{"compound": "Heusler TiCo2Mn", "method": "r²SCAN", "remark": "doubtful; without LO-TO splitting", "top optical phonon [cm⁻¹]": 260}
{"compound": "W3Mn3C", "space_group": "Fd-3m", "method": "r²SCAN", "remark": "without LO-TO splitting", "top optical phonon [cm⁻¹]": 708}
{"compound": "BiMgO3", "space_group": "P21/c", "method": "r²SCAN", "remark": "has imaginary modes; without LO-TO splitting", "top optical phonon [cm⁻¹]": 618}
{"compound": "MgBi4Te7", "space_group": "P-3m1", "method": "r²SCAN+rVV10", "remark": "without LO-TO splitting", "top optical phonon [cm⁻¹]": 220}
{"compound": "chalcopyrite copper aluminum selenide", "method": "B3LYP", "remark": "without LO-TO splitting", "top optical phonon [cm⁻¹]": 357}
{"compound": "LuYSi2O7", "space_group": "C2", "method": "r²SCAN", "remark": "without LO-TO splitting", "top optical phonon [cm⁻¹]": 1088}
{"compound": "PdPtSe4", "space_group": "C2/m", "system": "biaxially strained by +0.75% in the (100) plane", "method": "rVV10", "remark": "without LO-TO splitting", "top optical phonon [cm⁻¹]": 208}
{"compound": "caesium hexafluorogermanate (Cs2GeF6)", "space_group": "Fm-3m", "lab value": "highest zone-centre phonon = 614 cm⁻¹ (powder, Raman)", "method": "r²SCAN", "remark": "without LO-TO splitting", "top optical phonon [cm⁻¹]": 598}
{"compound": "ULi2Br6", "space_group": "C2/m", "method": "r²SCAN+U", "remark": "without LO-TO splitting", "top optical phonon [cm⁻¹]": 260}
{"compound": "SnGe2Se6", "space_group": "C2/c", "method": "MACE-MPA-0+D3(BJ) (machine-learned potential)", "remark": "without LO-TO splitting", "top optical phonon [cm⁻¹]": 269}
{"compound": "Zn4CaSe4Te", "space_group": "Imm2", "system": "[100]–[010] shear strain: +1.5%", "method": "PBEsol", "remark": "without LO-TO splitting", "top optical phonon [cm⁻¹]": 273}
{"compound": "Cr2Ga3Y3O12", "space_group": "Ia-3d", "method": "r²SCAN+U", "remark": "without LO-TO splitting", "top optical phonon [cm⁻¹]": 748}
{"compound": "ordered Sr0.5Ca0.5IrAl3", "space_group": "Amm2", "method": "PET-OMat-S (machine-learned potential)", "remark": "without LO-TO splitting", "top optical phonon [cm⁻¹]": 348}
{"compound": "2H-CuScO2", "space_group": "P63/mmc", "method": "PBEsol", "remark": "without LO-TO splitting", "top optical phonon [cm⁻¹]": 741}
{"compound": "barium fluosilicate (BaSiF6)", "space_group": "Fm-3m", "system": "(001) biaxial strain, ε∥ = +4.5%, ε⊥ = 0", "method": "r²SCAN+D3(BJ)", "remark": "without LO-TO splitting", "top optical phonon [cm⁻¹]": 695}
{"compound": "Mg3NiO4", "space_group": "Pm-3m", "method": "r²SCAN+U", "remark": "without LO-TO splitting", "top optical phonon [cm⁻¹]": 537}
{"compound": "CuBa4", "space_group": "Pm-3m", "method": "PBEsol", "remark": "without LO-TO splitting", "top optical phonon [cm⁻¹]": 117}
{"compound": "Ni4RuCo3", "space_group": "P4/mmm", "method": "MACE-MPA-0 (machine-learned potential)", "remark": "without LO-TO splitting", "top optical phonon [cm⁻¹]": 242}
{"compound": "AuPbSb", "space_group": "F-43m", "method": "PET-OMat-S (machine-learned potential)", "remark": "without LO-TO splitting", "top optical phonon [cm⁻¹]": 79}
{"compound": "WMgTbLiN4", "space_group": "Pc", "method": "r²SCAN", "remark": "without LO-TO splitting", "top optical phonon [cm⁻¹]": 907}
{"compound": "AuAlSiSe4", "space_group": "I-4", "method": "r²SCAN", "remark": "without LO-TO splitting", "top optical phonon [cm⁻¹]": 418}
{"compound": "VSr3PO8", "space_group": "R3m", "system": "at 2.5 gigapascals", "method": "r²SCAN", "remark": "without LO-TO splitting", "top optical phonon [cm⁻¹]": 1041}
{"compound": "W2AgYO8", "space_group": "C2/m", "method": "r²SCAN", "remark": "without LO-TO splitting", "top optical phonon [cm⁻¹]": 938}
{"compound": "ordered Ga2.5Al0.5NP2", "space_group": "P3m1", "system": "(11-20) biaxial strain, ε∥ = +1.6%, ε⊥ = 0", "method": "PET-OMat-S+D3(BJ) (machine-learned potential)", "remark": "without LO-TO splitting", "top optical phonon [cm⁻¹]": 583}